Calculated properties

compound, space group, case, method, remark, result, experimental value
IrLa2O6, #14, -, r2SCAN, -, bulk modulus 81 GPa, -
Zr3NiIrAuAl3, P-6, -, r2SCAN, -, absorption of a small sphere in water (400 to 700 nm) 13 μm²/μm³; absorption of a small sphere in water (700 to 1350 nm) 3.7 μm²/μm³, -
CrYAs3, #26, -, r2SCAN, -, volume 19.4 Å³ per atom, -
C8H10N4O2, #14, -, r2SCAN+rVV10, -, energy above hull 283 meV/atom; cohesive energy 4.72 eV/atom; density 1.60 g/cm³, -
Sr2CuO2Cl, R-3m, -, r2SCAN, -, strongest infrared line 356 cm-1; strongest infrared line's intensity 863 km/mol; total infrared intensity 1794 km/mol; highest polar longitudinal frequency 694 cm-1, -
TaSn, I4/mmm, -, rev-vdW-DF2, -, volume 23.3 Å³ per atom, -
GaInIr2Fe2Ti2, #115, -, r2SCAN, -, wavelength (dip in reflectance) 530 nm; reflectance (dip in reflectance) 46 %, -
BeMgSi2P4, #82, Mg monovacancy (V_Mg), r2SCAN with HSE06 band edges, further charges may be stable, transition level above valence band (+4/+3) 0.24 eV; transition level below conduction band (+4/+3) 1.73 eV; transition level above valence band (+3/+2) 0.35 eV; transition level below conduction band (+3/+2) 1.62 eV; transition level above valence band (+2/-1) 0.72 eV; transition level below conduction band (+2/-1) 1.26 eV, -
C4Cl6, #12, -, TASK, -, electron effective mass 2.47 electron masses, -
AlTeBr, #12, -, r2SCAN+rVV10, -, field gradient Vzz (Br) 30.4 ×10²¹ V/m²; field gradient's asymmetry (Br) 0.02; quadrupole coupling size (Br) 227 MHz; highest NQR line (Br) 114 MHz, -
Sc3NiCu2, Cmmm, -, r2SCAN, -, mean Bader charge (Sc) 1.49 e; mean Bader charge (Ni) -1.64 e; mean Bader charge (Cu) -1.42 e, -
copper indium disulfide, #33, -, HSE06+SOC, -, undoped Seebeck coefficient (900 K) -508 μV/K, -
KRbCO3, #15, -, r2SCAN, -, electron effective mass 0.55 electron masses, -
AuNi3Sb8, #148, -, r2SCAN, -, bulk modulus 93 GPa, -
Nb4N2PAs, #187, -, PBEsol, -, lowest optical phonon at the zone centre (negative if imaginary) 99.62 cm⁻¹; resistivity from phonons at 300 K (in the basal plane) 38.97 μΩ cm; resistivity from phonons at 300 K (along c) 70.91 μΩ cm; electron-phonon coupling constant λ 1.004; electrons' mean free path at 300 K 2.770 nm, -
Ti4C2SbAs, #187, -, r2SCAN, -, formation energy -0.90 eV per atom, -
Al2Pd3Sr, #63, -, r2SCAN, -, unscreened plasma energy of free electrons 3.76 eV; least unscreened plasma energy over polarisations 2.98 eV; plasmonic quality −ε1/ε2 at 633 nm 0.90; sunlight absorbed by an opaque piece 35 %; daylight through a 10 nm film 36 %; width of hyperbolic range 0.00 eV, -
In2Pd5Sc, #139, -, PET-OMat-S (machine-learned potential), -, elastic constant C44 68.71 GPa; Poisson's ratio (Hill average) 0.340; longitudinal speed of sound in a polycrystal 4.365 km/s; transverse speed of sound in a polycrystal 2.148 km/s; elastic Debye temperature 278.9 K, -
amorphous Sn77Zn23 oxide, -, -, r2SCAN+rVV10, a learned potential made the glass, density 6.410 g/cm³; Young's modulus 121.304 GPa; mean coordination of the cations 5.564; mean bond length 2.058 Å; formation energy -1.708 eV/atom, -
Ruddlesden-Popper Ba2SnO4, I4/mmm, +4.5% shear strain between [001] and [100], HSE06, -, lowest optical phonon at the zone centre (negative if imaginary) 86.91 cm⁻¹, -
SnRhLa3, #62, -, r2SCAN, -, field gradient Vzz (Rh) 14.2 ×10²¹ V/m²; field gradient's asymmetry (Rh) 0.49; field gradient Vzz (Sn) -2.44 ×10²¹ V/m²; field gradient's asymmetry (Sn) 0.92, -
Al impurity in Ru at T = 600 K, -, -, r2SCAN, -, free energy of segregation to grain boundaries -0.430 eV; segregation energy at the deepest site -0.563 eV; volume added per dissolved atom 0.662 Å³, -
amorphous La60Ti25Zr10Ta5 oxide, -, -, r2SCAN+rVV10, a learned potential made the glass, Cahill-Pohl minimum thermal conductivity at 300 K 0.80 W/(m K); Cahill-Pohl minimum thermal conductivity at high temperature 0.87 W/(m K); longitudinal speed of sound 4.74 km/s; transverse speed of sound 2.36 km/s, -
ZnCo4Ti3, #166, -, PBEsol, -, formation energy -0.42 eV per atom, -
Al3Ru2Ni, #123, -, r2SCAN, -, colour CIELAB (L*) 71; colour CIELAB (a*) 3; colour CIELAB (b*) 2; colour CIELAB (C*) 4, -
Cu5Ni4, #139, -, r2SCAN, -, mean Bader basin volume (Ni) 11.1 Å³; mean Bader basin volume (Cu) 10.9 Å³, -
cubic zirconium oxide sulfide, -, "Zr self-interstitial (Zr_i), in the growth that favours it most", r2SCAN with HSE06 band edges, -, formation energy with Fermi level at valence band top (charge -2) 14.30 eV; formation energy with Fermi level at valence band top (charge -3) 18.14 eV, -
U(BH4)3, Fm-3c, -, r2SCAN, -, effective density of valence states at 300 K 1e+21 per cm³; distance to the next valence band of its spin 0.00 eV, -
Al3Ir, #194, -, PET-OMat-S (machine-learned potential), -, formation energy -0.68 eV per atom, -
bismuth orthoniobate, #36, -, MACE-MPA-0+D3(BJ) (machine-learned potential), -, volume 14.0 Å³ per atom, BiNbO4 (P-1): volume 13.55 Å³/atom (diffraction)
LiSnBi, R-3m, -, SevenNet-0 (machine-learned potential), -, formation energy -0.19 eV per atom, -
Zn4V2O9, P21, "(001) surface, ending in 2 O (out of 3 O) over O, V, half a plane of V, O, ZnO, O (out of 3 O) and 2 O, from the bulk band edges", r2SCAN, -, surface electron affinity 6.32 eV, -